DFT results

crystal, symmetry, functional, E_form [eV atom⁻¹], experiment
K2NiF4-type calcium orthosilicate, -, r²SCAN, -3.2, "Ca2SiO4 (β, P21/c): formation enthalpy = -538 kcal/mol (single crystal, 298 K)"
Ca2Ge2O6(O2), "P-1, #2", r²SCAN, -2.0, -
Sc3Au2Zn4, "C2/m, #12", r²SCAN, -0.6, -
MgTiGa6, "P4/mmm, #123", PBEsol, -0.2, -
ZrNb3Ru, "R3m, #160", PET-OMat-S (machine-learned potential), -0.1, -
Mo5Cr3, "P4/mmm, #123", PBEsol, 0.1, -
YAu2Si2, I4/mmm, r²SCAN, -0.6, -
Nb3WAl2C2, "P3m1, #156", r²SCAN, -0.5, -
VW2, "I4/mmm, #139", r²SCAN, -0.1, -
YMnSb3, "Pbcm, #57", r²SCAN, -0.6, -
SnSb2Te4, "R-3m, #166", vdW-DF3-opt2, -0.2, "formation enthalpy = -140.4 kJ/mol (298 K, EMF)"
neodymium oxytelluride, "I4/mmm, #139", r²SCAN, -3.2, -
Cs2ZrBr5I, I4mm, PBEsol, -1.8, -
Sc2CoGeSi, "C2/m, #12", r²SCAN, -0.8, -
Li2CuPdCl6, "P1, #1", r²SCAN, -1.2, -
B2 TiCo, Pm-3m, r²SCAN, -0.4, "formation enthalpy = -82.6 kJ/mol (298 K, direct synthesis calorimetry)"